Formula, Theory, Lowest optical phonon frequency at Γ (imaginary shown as negative) [cm-1], Mean linear thermal expansivity at 300 K [×10⁻⁶ K⁻¹], Linear thermal expansion coefficient perpendicular to the c axis at 300 K [×10⁻⁶ K⁻¹], Linear thermal expansion coefficient parallel to the c axis at 300 K [×10⁻⁶ K⁻¹], Grüneisen coefficient at a temperature of 300 K, Isobaric heat capacity at 300 K [J/(mol K)], expt.
hexagonal close-packed osmium (Os), DFT (PBEsol), 167.5, 4.719, 4.233, 5.690, 2.192, 24.22, "linear thermal expansion coefficient 4.57 10⁻⁶/K (hcp), linear thermal expansion coefficient 4.9 10⁻⁶/K (hcp, in the basal plane), linear thermal expansion coefficient 5.8 10⁻⁶/K (hcp, along c, 323 K), Grüneisen parameter 2.1 (295 K, Grüneisen's first rule), heat capacity 24.7 J/(mol K) (hcp, 273 K)"